First-principles data

## tetragonal Zn7Sr2Si (P-4m2, tetragonal)
r2SCAN results
reflectance at 450 nm: 50 %
reflectance at 550 nm: 66 %
reflectance at 633 nm: 62 %
reflectance at 650 nm: 61 %

## hexagonal V2Cs3Cl9 (P6_3/mmc, hexagonal)
r2SCAN+U+rVV10 results
Curie–Weiss θ: -0.83 K

## monoclinic Cu2SiTe3 (Cc, monoclinic), substitutional Tb impurity at the Cu site, 4a site (0, 0.09, 0), most favorable growth conditions for the defect
r2SCAN+rVV10 with HSE06 band edges results
remark: further charges may be stable
defect formation energy of the +2 charge state for EF at the valence band edge: 2.17 eV
defect formation energy of the +1 charge state for EF at the valence band edge: 2.48 eV
defect formation energy of the 0 charge state for EF at the valence band edge: 2.69 eV

## a-Si2Se3
r2SCAN with HSE06's shift results
remark: a learned potential made the glass; this method failed a lab check: Tauc gap, between like materials
calculated band gap energy by the Tauc method: 2.371 eV

## La5In3 (I4/mcm)
HISS results
calculated band gap Eg: 0.00 eV

## monoclinic Pd7Sr3Si2 (C2/m, monoclinic), substitutional As impurity at the Si site, 1 in every 6 substituted
HSE06 results
density of states within about 0.4 eV of the Fermi energy: 0.302 states/eV per atom

## rhombohedral AlCr2V2 (R-3m, rhombohedral)
r2SCAN + SOC results
vanadium orbital moment m_orb for S ∥ c: -0.015 Bohr magnetons
V orbital moment for magnetization along the a axis: -0.022 Bohr magnetons

## orthorhombic PdLaO3 (Pnma, orthorhombic)
r2SCAN results
mean atomic volume: 13.0 Å^3/atom
expt.: volume = 12.86 Å³/atom (diffraction)

## orthorhombic C3H4BrN3O3Pb (Pna2_1, orthorhombic)
r2SCAN+rVV10 results
slope of Eg versus pressure: -56.4 meV/GPa
calculated volumetric deformation potential of the energy gap: 1.33 eV
calculated direct-gap volume deformation potential aV: 1.35 eV
inverse volume compressibility: 23.6 GPa

## monoclinic SnPbAg2S2Se2 (C2, monoclinic)
PBEsol results
mean atomic volume: 24.7 Å^3/atom

## rhombohedral NdOF (R-3m, rhombohedral), holes
r2SCAN + SOC results
900 K Seebeck coefficient when doped to 1e+18 carriers per cubic centimeter: 799 uV/K
900 K Seebeck coefficient when doped to 1e+19 carriers per cubic centimeter: 601 uV/K
900 K Seebeck coefficient when doped to 1e+20 carriers per cubic centimeter: 402 uV/K
900 K Seebeck coefficient when doped to 1e+21 carriers per cubic centimeter: 203 uV/K

## Rh2Zn6Ga (C2/m)
r2SCAN results
Rh 4d electron count per atom (filled states): 8.7
occupied Rh 4d band centre relative to EF: -2.60 eV
Zn 3d electron count per atom (filled states): 10
occupied Zn 3d band centre relative to EF: -7.78 eV
Ga 4s electron count per atom (filled states): 1.4
occupied Ga 4s band centre relative to EF: -7.47 eV

## trigonal MnYCsCl6 (P-31c, trigonal)
PBEsol results
maximum local spin moment: 4.326 Bohr magnetons
energy relative to the P312 ordering: -0.074 meV atom⁻¹

## a-Hf-Si-Ta-O (cation ratio Hf:Si:Ta = 55:36:9)
r2SCAN+rVV10 results
remark: a learned potential made the glass; this method failed its lab check; its conductivities tend to be low
thermal conductivity at 100 K from Allen-Feldman theory: 0.313 W/(m K)
thermal conductivity at 150 K from Allen-Feldman theory: 0.417 W/(m K)
thermal conductivity at 200 K from Allen-Feldman theory: 0.495 W/(m K)
thermal conductivity at 250 K from Allen-Feldman theory: 0.554 W/(m K)
thermal conductivity at 400 K from Allen-Feldman theory: 0.659 W/(m K)
thermal conductivity at 500 K from Allen-Feldman theory: 0.695 W/(m K)

## monoclinic Sc3YO6 (P2_1/m, monoclinic), vacant O site, 2e Wyckoff site, (x, y, z) = (0.47, 0.25, 0.1)
HSE06 results
remark: further charges may be stable
E(+/2+) - E_VBM: 3.43 eV
E_CBM - E(+/2+): 0.84 eV
E(0/+) - E_VBM: 3.97 eV
E_CBM - E(0/+): 0.30 eV

## trigonal RhCdTlCl6 (P312, trigonal), +0.5% (10-10) biaxial strain
r2SCAN results
remark: without LO-TO splitting
highest-frequency Γ mode without LO–TO splitting: 308 1/cm